* hexagonal ErRhIn [No. 189]: DFT (r2SCAN) energy of formation -0.9 eV per atom
* monoclinic Rb$_2$ZnBiH [No. 11]: r2SCAN+rVV10 energy of formation -0.4 eV per atom
* delta′-LiAl$_3$ [No. 221]: PBE0 energy of formation -0.1 eV per atom
* EuSi(PO4)2 [C2/m]: DFT (r2SCAN) energy of formation -2.8 eV per atom
* orthorhombic platinum monosilicide [No. 62]: DFT (r2SCAN) energy of formation -0.7 eV per atom [measured: formation enthalpy = -120 kJ/mol (298.15 K)]
* Ba2Zn7F18 [P-1]: DFT (r2SCAN) energy of formation -3.0 eV per atom
* Li2ThI6 [P-31m]: r2SCAN+rVV10 energy of formation -1.4 eV per atom
* orthorhombic Li$_4$Sc$_2$O$_5$ [No. 65]: DFT (r2SCAN) energy of formation -2.9 eV per atom
* tetragonal CoIr$_2$S$_5$ [No. 82]: r2SCAN+rVV10 energy of formation -0.4 eV per atom
* orthorhombic Y$_2$Au [No. 62]: DFT (r2SCAN) energy of formation -0.7 eV per atom
* monoclinic AgTeO$_3$ [No. 11]: DFT (r2SCAN) energy of formation -0.8 eV per atom
* CsOs2O6 [Fd-3m]: rev-vdW-DF2 energy of formation -1.4 eV per atom
* Nb2Ru4TiAl [P4/mmm], 2 + 2 superlattice: PET-OMat-S (machine-learned potential) energy of formation -0.5 eV per atom
* orthorhombic Y$_4$Pd$_3$Zn [No. 25]: DFT (r2SCAN) energy of formation -0.8 eV per atom
* rhombohedral BaReSbO$_7$ [No. 148]: DFT (r2SCAN) energy of formation -2.1 eV per atom
* trigonal Rh$_2$In$_3$ [No. 164]: DFT-PBEsol energy of formation -0.4 eV per atom
* rhombohedral CsKNb$_2$O$_6$ [No. 160]: hybrid DFT (HSE06) energy of formation -2.5 eV per atom
* tetragonal Al$_2$SnSe [No. 122]: WC energy of formation -0.2 eV per atom
* hexagonal CrGe$_2$ [No. 180]: r2SCAN+rVV10 (remark: doubtful: it includes the strain energy of another functional's geometry) energy of formation 0.2 eV per atom
* CuAuAl [I4mm]: DFT (r2SCAN) energy of formation -0.3 eV per atom
* tetragonal NiIr [No. 129]: DFT (r2SCAN) energy of formation 0.0 eV per atom
* rhombohedral Ba$_4$As$_2$Cl [No. 166]: r2SCAN+rVV10 energy of formation -1.6 eV per atom
* Sr8InN4 [R-3m]: DFT (r2SCAN) energy of formation -0.6 eV per atom
* monoclinic Hf$_2$Ta$_4$Rh$_5$Ir$_2$Sb$_7$ [No. 5]: MS2 energy of formation -0.6 eV per atom